* barium yttrium hafnium oxide Ba₃YHf₂O₉ (P-3m1): r²SCAN shortest Hf–O bond length 2.05 Å, shortest Y–O bond length 2.22 Å, shortest Ba–O bond length 2.99 Å
* cesium tetrachloroaurate (C2/c): r2SCAN+rVV10 band gap pressure coefficient -42.9 meV/GPa, theoretical ∂E_g/∂(ln V) 0.54 eV, theoretical direct-gap volume deformation potential a_V 1.65 eV, bulk modulus under hydrostatic loading 12.7 GPa
* germanium telluride (Cmcm): vdW-DF-C09 (remark: doubtful: it relaxed to a cell whose proportions differ from the given one's by over 8%) lowest zone-center optical phonon frequency (negative if imaginary) 32.53 cm^-1
* Sb₂Se₂Te (R-3m), Nb_{Sb} defect, 1 out of 14: r2SCAN+rVV10 unit-cell parameter a 4.110 Å, c lattice constant 29.49 Å, mean distance between the dopant and its 6 nearest neighbours 2.782 Å, change in cell volume per atom -1.229 %
* potassium magnesium hafnium selenide K₂MgHfSe₄ (P2/m): r2SCAN+rVV10 electric field gradient V_zz at Mg 0.69 ×10²¹ V/m², η_Q(Mg) 0.10, unsigned quadrupole coupling constant (QCC) of Mg 3.31 MHz, highest zero-field quadrupole resonance frequency of the Mg nuclei 0.990 MHz, electric field gradient V_zz at Hf -12.3 ×10²¹ V/m², η_Q(Hf) 0.05
* ClEuF (P4/nmm), uniaxial [001] strain of -1%: r2SCANh maximum site-projected spin moment 6.624 Bohr magnetons
* lanthanum copper manganese sulfide La₄Cu₆MnS₁₀ (P-1): r²SCAN bulk elastic modulus 79 GPa
* Ti3Cr2Mn3C3 (P4/mmm): PBEsol (remark: the magnetic order is undecided) net magnetization 0.14 μ_B/atom
* Ag2Te (P212121), electrons: HSE06+SOC maximum PF/τ at 300 K 0.80 ×10¹⁰ W/(m K² s), maximum PF/τ at 600 K 2.8 ×10¹⁰ W/(m K² s), maximum PF/τ at 900 K 8.2 ×10¹⁰ W/(m K² s)
* Y₃Rh₂Ga₉ intermetallic (Immm): r²SCAN G-modulus 67.0 GPa, elastic modulus 167 GPa, lateral contraction ratio ν 0.24, calculated density 7.41 g/cm³, bulk modulus under hydrostatic loading 108 GPa, Ranganathan–Ostoja-Starzewski anisotropy index 0.33
* calcium zirconium nitride Ca₄ZrN₄ (P-1), (2-21)-oriented surface, terminated by CaN (out of Ca₄ZrN₄), with Ca₃ZrN₃ (out of Ca₄ZrN₄) and Ca₄ZrN₄ beneath: r²SCAN surface formation energy 1.51 J/m2
* Ba3SrNb2O9 (P-3m1), -4.5% biaxial strain in the (10-10) plane: HSE06 (remark: without LO-TO splitting) highest optical phonon frequency at Γ 878 cm^-1
* Sr₂PdIn₆ intermetallic (P-3m1): r²SCAN avg. Bader vol. (Sr) 20.5 Å³, avg. Bader vol. (Pd) 24.7 Å³, avg. Bader vol. (In) 28.5 Å³
* B20 AuBe, (111)-oriented surface, terminated by 3 Be, with 3 Au beneath: r²SCAN E_vac − E_F 4.54 eV
* Ni3Sn-type InNi₃, uniaxial ε_[0001] = -2.4%, ε_⊥ = 0: HSEsol theoretical energy gap 0.00 eV [lab value: unstrained InNi3 (P63/mmc): band gap = 0 eV (a metal, no gap)]
* chromium monocarbide (Cmcm), using the CrB cell parameters: PET-OMat-S (machine-learned potential) lowest zone-center optical phonon frequency (negative if imaginary) 141.3 cm^-1
* strontium telluride Sr₆Te₅ (C2/m): r2SCAN+rVV10 Pugh ratio (K/G) 1.56, longitudinal wave velocity 3.59 km s⁻¹, sound velocity v_T (shear mode) 2.11 km s⁻¹, v_m 2.34 km s⁻¹, Θ_D 205 K, κ_L,min 0.37 W/m-K
* cubic AlPt₃, (001) plane strained biaxially by -1.2%: HSE06 lowest zone-center optical phonon frequency (negative if imaginary) 107.8 cm^-1
* ordered BaSe₀.₅S₀.₅ (R-3m), electron self-trapping: r2SCAN+rVV10 (remark: no self-trapped carrier was found) trapping energy 0.00 eV
* FePt₈ intermetallic (P-1): r²SCAN mean atomic volume 15.1 Å³/atom
* Zn4B6O13 (I-43m): py-sc-fermi, on r2SCAN's energies with HSE06's band edges (remark: for the dopant alone) E_CBM − E_F (T = 300 K) 1.77 eV
* UNiRuPt (Pmmm): r²SCAN μ_0M 0.063 T, spin polarization at the Fermi level 73 %
* As₂O₆S (P2₁2₁2), Al_{As} defect, optimal growth conditions for forming the defect: r2SCAN+rVV10 with HSE06 band edges (remark: further charges may be stable) energy of defect formation with the Fermi level at the gap centre 2.42 eV
* Ba3NiSb2O9 (P63/mmc): r2SCAN+U DOS effective mass m_d* of the conduction band 0.37 m_0, electron effective density of states (Nc) at 300 K 5.7e+18 cm⁻³, CB1–CB2 separation within the CBM spin channel 0.40 eV, effective mass of a hole (m*_h) 2.1 m_0, valence-band density-of-states effective mass 5.4 m_0, N_v at 300 K 3.2e+20 cm⁻³
* manganese titanium oxide Mn₂TiO₆ (P-31m), temperature: 300: r2SCAN+U four-phonon contribution to the total scattering rate of heat-carrying phonons at 300 K (BTE, r2SCAN+U) 5.4 %, Λ_50 (r2SCAN+U phonon BTE, 300 K) 36.2 nm
* La₂Cu₇Ga₃ intermetallic (P2/m): r²SCAN G-modulus 46.2 GPa, elastic modulus 121 GPa, lateral contraction ratio ν 0.31, calculated density 7.88 g/cm³, bulk modulus under hydrostatic loading 104 GPa, Ranganathan–Ostoja-Starzewski anisotropy index 0.17
* NiPd5Pt6 (Immm): r²SCAN 3d-projected local density of states at the Fermi level per eV per nickel atom 1.29, 4d-projected local density of states at the Fermi level per eV per palladium atom 1.17, 5d-projected local density of states at the Fermi level per eV per platinum atom 1.20
* thallium tantalum sulfide Tl₄Ta₂S₁₁ (P-1): PBE0 mean atomic volume 28.1 Å³/atom [lab value: volume = 25.74 Å³/atom (diffraction)]
* Mg₄Pd₂Ag₃ intermetallic (P-3m1): r²SCAN electric field gradient V_zz at Pd -3.25 ×10²¹ V/m², η_Q(Pd) 0.00, unsigned quadrupole coupling constant (QCC) of Pd 51.9 MHz, highest zero-field quadrupole resonance frequency of the Pd nuclei 15.6 MHz
* As₃TeY₄ (Pmmm): r2SCAN+rVV10 real relative permittivity (n² − k²) at 633 nm 8.9, Im(ε) at 633 nm 5.8
* Ge5Sn3C6 (Cm): PET-MAD-S 1.6 (machine-learned potential) mean atomic volume 16.1 Å³/atom
* Ca₃RhZn₈ intermetallic (R3m): r²SCAN real relative permittivity (n² − k²) at 633 nm -6.8, Im(ε) at 633 nm 19